DFT results

orthorhombic SrTeSe2 in Pmn2_1, #31 was studied in r2SCAN+rVV10 (remark: without LO-TO splitting), where its highest zone-center phonon equals 204 cm-1.
Within PBEsol, tetragonal W2C in I4/mcm, #140 (remark: without LO-TO splitting) is found to have a highest zone-center phonon of 627 cm-1.
monoclinic Al2CaO4 in P2_1/m, #11 (-0.8% (001) biaxial strain) was studied in HSE06 (remark: without LO-TO splitting), where its highest zone-center phonon equals 775 cm-1.
Within r2SCAN+D3(BJ), C12H10N2Te2 in P1 (at 1.5 GPa) (remark: without LO-TO splitting) is found to have a highest zone-center phonon of 3140 cm-1.
InAl3B2Sb6 in P3m1 was studied in PBEsol (remark: without LO-TO splitting), where its highest zone-center phonon equals 538 cm-1.
orthorhombic CuAg2AsS4 in Pmn2_1, #31 was studied in r2SCAN (remark: without LO-TO splitting), where its highest zone-center phonon equals 375 cm-1.
orthorhombic Cu2GeS3 in Imm2, #44 was studied in r2SCAN (remark: without LO-TO splitting), where its highest zone-center phonon equals 398 cm-1.
Within PET-OMAD-S (machine-learned potential), cubic InCuPtMg in F-43m, #216 (remark: without LO-TO splitting) is found to have a highest zone-center phonon of 257 cm-1.
orthorhombic CrMnCuS4 in Imma, #74 was studied in r2SCAN (remark: without LO-TO splitting), where its highest zone-center phonon equals 389 cm-1.
tetragonal Zn2RuLa3 in P4/mmm, #123 (-1.6% (001) biaxial strain) was studied in MACE-MPA-0 (machine-learned potential) (remark: without LO-TO splitting), where its highest zone-center phonon equals 110 cm-1.
corundum-type Ta2Mg4O9 was studied in RPBE (remark: without LO-TO splitting), where its highest zone-center phonon equals 773 cm-1. When Ta2Mg4O9 (P-3c1) is measured, the highest zone-centre phonon is 823 cm⁻¹ (powder, 84 K, Raman scattering).
rhombohedral CdB2SiO6 in R-3, #148 was studied in revPBE0 (remark: without LO-TO splitting), where its highest zone-center phonon equals 1269 cm-1.
Within MACE-MPA-0 (machine-learned potential), monoclinic ordered Ga0.75Al0.25Sb in Cm, #8 (remark: without LO-TO splitting) is found to have a highest zone-center phonon of 268 cm-1.
Within r2SCAN, hexagonal PbRbIO6 in P6_322, #182 (remark: without LO-TO splitting) is found to have a highest zone-center phonon of 674 cm-1.
Within HSE06, Zr3N2 in R-3m (+2.4% uniaxial strain along [1-100]) (remark: without LO-TO splitting) is found to have a highest zone-center phonon of 491 cm-1.
hexagonal BiHAt2 in P6_3/mmc, #194 was studied in rVV10 (remark: without LO-TO splitting), where its highest zone-center phonon equals 723 cm-1.